Calculated properties

InAl4As4Sb (Imm2) by evGW0@r²SCAN → computed Eg^dir 1.815 eV
Mg3VO4 (P2/c), -3.6% biaxial strain in the (100) plane, other dimensions held by evGW0@r²SCAN → computed Eg^dir 3.921 eV
GaAl2P2As (P3m1), at 1 GPa by hybrid DFT (HSE06) → computed Eg^dir 2.596 eV
MgCd2S3 (I-4m2), +1.5% uniaxial strain along [001] by DD-r²SCANH → computed Eg^dir 3.272 eV
CsAlSe3 (Cc), +0.8% biaxial strain in the (001) plane by B3LYP → computed Eg^dir 3.177 eV
Ca2MgO3(11-20) slab (P-3m1), 9.7 Å film by hybrid DFT (HSE06) → computed Eg^dir 3.549 eV
Sc2ZnGeN4 (I-4), +2.4% biaxial strain in the (110) plane by HISS → computed Eg^dir 4.514 eV
CsInCl2 (C2/c), on the lattice of CsInBr2 by HISS → computed Eg^dir 3.738 eV
Cu2HgSnSeTe3 (Ama2) by hybrid DFT (HSE06) → computed Eg^dir 0.260 eV
BeO (P6_3/m) by DD-r²SCANH → computed Eg^dir 10.30 eV [observed: BeO (wurtzite, P63mc): band gap 10.6 eV]
KInI3 (R3) by hybrid DFT (HSE06) → computed Eg^dir 1.862 eV, harmonic mean of the directional hole effective masses 0.783 m0
Fr3NaBrCl3 (Amm2) by hybrid DFT (HSE06) → computed Eg^dir 4.971 eV, optical transition energy (median) 11.35 eV
FrLi2As, film with its surfaces parallel to the (010) planes, about 14 Å thick (on the ordered crystal's own axes) by DFT-PBEsol → computed Eg^dir 0.572 eV
Cs2TiBr5I (I4mm), +1% biaxial strain in the (110) plane by hybrid DFT (HSE06) → computed Eg^dir 2.395 eV
NaBrF6 (R-3m) by hybrid DFT (HSE06) → computed Eg^dir 5.141 eV
MgHg2Zn2Te5 (R3m), on the lattice of CdHg2Zn2Te5 by DFT (r2SCAN) → computed Eg^dir 0.623 eV